Computed values

MgIn6Sn5 [Cmmm, no. 65] by r2SCAN → ε_2 at 0.5 eV excluding the intraband (Drude) term 201, ε_2 at 0.75 eV excluding the intraband (Drude) term 108, ε_2 at 1 eV excluding the intraband (Drude) term 67, ε_2 at 1.25 eV excluding the intraband (Drude) term 47, ε_2 at 1.5 eV excluding the intraband (Drude) term 38, ε_2 at 2 eV excluding the intraband (Drude) term 19
KPtGe2 [Cmcm, no. 63] by r2SCAN → shear modulus 17 GPa, Young's modulus 46 GPa
Zr2Mn3Ni4 [C2/m, no. 12] by r2SCAN → second-order elastic constant C11 210 GPa, second-order elastic constant C12 87.2 GPa, second-order elastic constant C13 85.6 GPa, second-order elastic constant C22 213 GPa, second-order elastic constant C23 103 GPa, second-order elastic constant C33 259 GPa
Li2PdBr6 [P-31m, no. 162], two-dimensional structure, 3 monolayers by HSE06+D3 → cleavage energy E_cl 0.1 J/m²
FeZnSb2 [P-3m1] by r2SCAN+SOC → Fe orbital magnetic moment (spin quantization axis along a) 0.086 μB
Zn2AuGaTe4 [I-42m], temperature: 600, bands: hse06, carriers: holes, doping: 19 by phonons at Γ and the response to a field (r2SCAN) → low-frequency dielectric constant used as input to AMSET 13.3, effective polar phonon frequency in energy units 21 meV
TlBiTe2 [R-3m, no. 166], F_{Te} center, growth conditions most conducive to defect formation by r2SCAN+rVV10 with HSE06 band edges (remark: further charges may be stable) → formation energy for E_F in the middle of the band gap 0.84 eV
Sr2SiF8 [C2/m] by PBEsol+D3 → atomic volume 14 Å^3/atom
MgSb2H2F14 [Pnma, no. 62] by r2SCAN → ΔE_hull 4 meV/atom, cohesive energy 3.77 eV/atom, crystallographic density D_x 3.33 g cm⁻³, DFT+SOC formation energy -2.515 eV/atom
PdCrO2 delafossite by revTPSS → local spin moment on Cr 2.21 μB [experimental value: ordered moment = 2.2 μB (for Cr, at 2 K, by neutron diffraction, on a single crystal)]
Ti3InN [Pm-3m], +4.5% uniaxial strain along [001] by MACE-MPA-0 (machine-learned potential) → minimum optical phonon frequency ω_min at the Γ point (imaginary modes negative) 116.5 cm⁻¹
montroydite (HgO) [Pnma, no. 62], mobile electrons by HSE06+SOC → Seebeck coefficient (1e+18 cm⁻³ doping, 600 K) -641 uV/K, Seebeck coefficient (1e+19 cm⁻³ doping, 600 K) -443 uV/K, Seebeck coefficient (1e+20 cm⁻³ doping, 600 K) -245 uV/K, Seebeck coefficient (1e+21 cm⁻³ doping, 600 K) -66 uV/K
K2Mn3S4 [P2/c, no. 13], (001) face, outermost layer a half layer of KMn, subsurface S by r2SCAN → theoretical surface electronic gap 1.56 eV
NaEuIrH6 [F-43m, no. 216] by r2SCAN → average partial charge on sodium by Bader partitioning 0.86 e, average partial charge on europium by Bader partitioning 1.51 e, average partial charge on iridium by Bader partitioning -0.03 e, average partial charge on hydrogen by Bader partitioning -0.39 e
PtCuAl6 [P4/mmm, no. 123], under 3 GPa pressure by EAM (force field) → atomic volume 15 Å^3/atom
Ta2C/Ge(110) contact by r2SCAN → interfacial energy 1.30 J/m²
Cu2AgAu4 [Pbam] by r2SCAN → E_f 0.0 eV/atom
SnZrO3 [P4mm, no. 99], +1% axial strain along [110] at fixed cross-section by PBEsol → electron band mass 0.34 mₑ
Sr2Ir2InSn3 [Cm, no. 8] by r2SCAN → N_4d(E_F) of Sr in states/(eV·Sr atom) 0.35, N_5d(E_F) of Ir in states/(eV·Ir atom) 0.48, N_5s(E_F) of In in states/(eV·In atom) 0.046, N_5p(E_F) of In in states/(eV·In atom) 0.35, N_5s(E_F) of Sn in states/(eV·Sn atom) 0.041, N_5p(E_F) of Sn in states/(eV·Sn atom) 0.35
Li2Si3O7 [Pbcm, no. 57], (001) face by r2SCAN → surface energy 0.4 J/m²
InPSe2S2 [P1, no. 1] by r2SCAN+rVV10 → second-order elastic constant C45 -0.1 GPa, second-order elastic constant C46 -1.3 GPa, second-order elastic constant C56 2.0 GPa
MgBe3Te4 [P-43m, no. 215] by HSE06 → theoretical energy gap 2.8 eV
Cs2(O2)(OH) [Fmmm, no. 69] by r2SCAN → E_f -1.1 eV/atom
HfTiSn [P-62m, no. 189] by MACE-MPA-0 (machine-learned potential) → elastic constant C44 80.42 GPa, largest normal-mode wavenumber at the simulation cell's Brillouin-zone center 243.6 cm⁻¹, Hill-averaged Poisson ratio 0.331, polycrystalline P-wave velocity 4.445 km s⁻¹, v_t (polycrystal) 2.235 km s⁻¹, θ_D from the mean sound velocity 273.2 K